compound  symmetry  case  method  remark  result  lab value
MgZrSb2  R-3m  (11-20) surface, 4.0 Å film  GGA-PBE  -  γ_surf 0.60 J m⁻²  -
NaCON  R-3c  -  r²SCAN  -  maximum phonon frequency ω_max at the Gamma point (no NAC) 1600 1/cm; position of the strongest Raman peak between 120 and 400 cm⁻¹ 162 1/cm; scattering efficiency S of the strongest band at Raman shifts from 120 to 400 cm⁻¹ 46.1 10⁻⁹ per cm and steradian; Raman efficiency summed over all non-longitudinal modes between 120 and 400 cm⁻¹ 69.1 10⁻⁹ per cm and steradian; Raman area ratio A_peak/A_total (strongest peak within 120–400 cm⁻¹ over full spectrum) 25 %  -
ruthenium metal  Im-3m  -  GGA-PBEsol  -  density of electronic states g(E) within roughly 0.2 eV on either side of the Fermi level 1.893 states/eV per atom; average Fermi velocity 3.791 10⁵ m/s  -
hcp rhenium  -  biaxial ε_∥ = -1.2%, (0001) plane  PET-OMAD-S (machine-learned potential)  -  mean atomic volume 14.4 Å3/atom  unstrained Re (P63/mmc): volume = 14.71 Å³/atom (diffraction)
Cd3SCl4  R3m  -  r2SCAN+D4  -  total magnetic moment per atom 0.00 μ_B/atom  -
Tl2BiIBr4  Pnma  -  HSE  -  computed minimum direct energy gap 2.65 eV  -
stannite Cu2CdSnS4  I-42m  -  GGA-PBE  -  crystal density 4.63 g/cm3; decomposition energy ΔE_d (compound minus competing phases) 8 meV per atom; crystal binding energy relative to isolated atoms 3.32 eV/atom; DOS at E_F 0.006 per eV per atom  density = 4.75 g/cm³ (tetragonal, experimental)
CsSnIBr2  Pmc21  -  r2SCAN+rVV10  -  mean atomic volume 40.2 Å3/atom  -
Ni3MnO4  R-3m  -  PET-OMat, quasi-harmonic to first order (on a structure that the potential relaxed and DFT didn't)  -  direction-averaged linear CTE at 300 K (MLIP) 11.2 ×10⁻⁶ K⁻¹; MLIP-predicted mean CLTE, 300 K to 1000 K 12.7 ×10⁻⁶ K⁻¹; Grüneisen γ (300 K, ML potential) 1.63; a-axis CTE at 300 K (MLIP) 9.0 ×10⁻⁶ K⁻¹; coefficient of thermal expansion in the b direction at 300 K calculated with a machine learning interatomic potential 9.0 ×10⁻⁶ K⁻¹; linear thermal expansion coefficient α_c at 300 K calculated with a machine learning interatomic potential 15.7 ×10⁻⁶ K⁻¹  -
Li10Be2O7  P-1  -  GGA-PBE  -  mean atomic volume 8.5 Å3/atom  -
NaNi2BeAs  I4/mmm  -  r2SCAN+rVV10  -  crystal density 5.49 g/cm3; decomposition energy ΔE_d (compound minus competing phases) 35 meV per atom; crystal binding energy relative to isolated atoms 3.98 eV/atom; DOS at E_F 0.31 per eV per atom  -
LaThAsN4  P21  -  r2SCAN+rVV10  -  formation energy -1.09 eV/atom  -
NaP3  R-3m  -  r²SCAN  doubtful: it relaxed to a cell whose proportions differ from the given one's by over 8%  mean atomic volume 31.6 Å3/atom  -
RbMgFeF6  Ima2  -  r2SCAN+U  -  maximum magnetic moment on an individual atom 4.07 μ_B; magnetization 0.00 T; energy of the lowest non-ferromagnetic order relative to the ferromagnetic state -32 meV per magnetic atom  -
LaGa2Al2  I4/mmm  -  r²SCAN  -  crystal density 5.44 g/cm3; crystal binding energy relative to isolated atoms 3.91 eV/atom; DOS at E_F 0.45 per eV per atom  -
rock-salt niobium(IV) carbide  -  -  rev-vdW-DF2  -  mean atomic volume 11.3 Å3/atom  volume = 11.16 Å³/atom (diffraction)